Cs$_2$CoF$_4$ [I4/mmm]
functional: r2SCAN+U
volume per atom: 18.9 Å3/atom

Sc$_2$ReOs$_5$B$_2$ [P4/mbm]
functional: r²SCAN
volume per atom: 13.5 Å3/atom

Zr$_3$Nb$_2$Sn$_3$ [P6$_3$/mcm]
functional: r²SCAN
volume per atom: 21.4 Å3/atom

Hf$_4$RhGa [I422]
functional: r²SCAN
volume per atom: 19.2 Å3/atom

W
functional: TM
volume per atom: 15.9 Å3/atom
measured: volume 15.85 Å³/atom (298 K, diffraction)

MnInCr$_4$Se$_8$ [F$\bar{4}$3m]
functional: r²SCAN
volume per atom: 22.5 Å3/atom

Cs$_2$ZnV$_3$F$_{12}$ [R$\bar{3}$m]
functional: r2SCAN+U
volume per atom: 15.9 Å3/atom

CoGe$_2$ [Cmce]
functional: r2SCAN+rVV10
volume per atom: 14.0 Å3/atom

Bi2ZrS5 [Cmcm]
functional: r2SCAN+rVV10
volume per atom: 28.2 Å3/atom

YPu$_5$P$_6$ [C2/m]
functional: r²SCAN
volume per atom: 23.4 Å3/atom

Bi12AuIn19O48 [P1]
functional: r2SCANh
volume per atom: 14.7 Å3/atom

Zr$_2$Au$_2$Ga$_3$ [Cmcm]
functional: r²SCAN
volume per atom: 18.2 Å3/atom